First-principles data

Ni12GaSi3 (space group P4/mmm) by DFT (r2SCAN) => d ln μ/d ln V of the magnetic moment μ 1.36, K 230 GPa
MnTeSe4 (space group C2/m) by r2SCAN+rVV10 => d ln μ/d ln V of the magnetic moment μ -0.04, K 27.1 GPa
Ba2Mo3O10 (space group C2/m) by r2SCAN+U => d ln μ/d ln V of the magnetic moment μ 0.41, K 100 GPa
LaZnNiFeO6 (space group Cm) by r2SCAN+U => d ln μ/d ln V of the magnetic moment μ 0.42
Ba2LaPt (space group P4/nmm) by DFT (r2SCAN) => d ln μ/d ln V of the magnetic moment μ 0.00, K 19.3 GPa
Sc6MnGa2 (space group P-62m) by DFT (r2SCAN) => d ln μ/d ln V of the magnetic moment μ 0.63, K 69.8 GPa
CsYbSe2 (space group P6_3/mmc) by r2SCAN+rVV10 => d ln μ/d ln V of the magnetic moment μ -0.05, K 37.2 GPa; vs lab value: bulk modulus = 45.8 GPa (powder, 295 K, synchrotron XRD in a diamond anvil cell)
Pr3RuO7 (space group Amm2) by DFT (r2SCAN) (remark: 4f moments left out) => d ln μ/d ln V of the magnetic moment μ 0.04, K 91.3 GPa
TaFeB2 (space group Pnma) by DFT (r2SCAN) => d ln μ/d ln V of the magnetic moment μ 1.67, K 272 GPa
AgGeIrO6 (space group C2/c) by DFT (r2SCAN) => d ln μ/d ln V of the magnetic moment μ 1.08, K 94.6 GPa
La12Co5Al (space group C2/m) by DFT (r2SCAN) => d ln μ/d ln V of the magnetic moment μ 2.48
MnZn6Ga2 (space group C2/m) by DFT (r2SCAN) => d ln μ/d ln V of the magnetic moment μ 0.80, K 82.3 GPa
MgFe3C (space group R-3m) by DFT (r2SCAN) => d ln μ/d ln V of the magnetic moment μ 0.86, K 139 GPa
Mn2Ni3P (space group R-3m) by DFT (r2SCAN) => d ln μ/d ln V of the magnetic moment μ 0.53, K 166 GPa
MoCoGa (space group I4mm) by DFT (r2SCAN) => d ln μ/d ln V of the magnetic moment μ 3.56, K 189 GPa
TiBe3 (space group R-3m) by DFT (r2SCAN) => d ln μ/d ln V of the magnetic moment μ 0.82, K 129 GPa
VCrPd4 (space group P4/mmm) by DFT (r2SCAN) => d ln μ/d ln V of the magnetic moment μ 1.07, K 175 GPa
Pd2InF8 (space group C2/m) by r2SCAN+rVV10 => d ln μ/d ln V of the magnetic moment μ 0.24, K 49.0 GPa
Ba12Cu6Al (space group Im-3) by DFT (r2SCAN) => d ln μ/d ln V of the magnetic moment μ 0.64, K 14.5 GPa
CrNbS5 (space group P2_1/m) by r2SCAN+rVV10 => d ln μ/d ln V of the magnetic moment μ 0.21, K 37.9 GPa
BaCaMg2Ni (space group P4/mmm) by DFT (r2SCAN) => d ln μ/d ln V of the magnetic moment μ 0.95, K 30.3 GPa
Y6RhZn (space group I4/mmm) by DFT (r2SCAN) => d ln μ/d ln V of the magnetic moment μ 0.31, K 53.6 GPa
Ba4PtCuZn2 (space group P-6m2) by r2SCAN+rVV10 => d ln μ/d ln V of the magnetic moment μ -6.44, K 14.1 GPa
Y6ScIn5 (space group Immm) by DFT (r2SCAN) => d ln μ/d ln V of the magnetic moment μ 0.47, K 59.3 GPa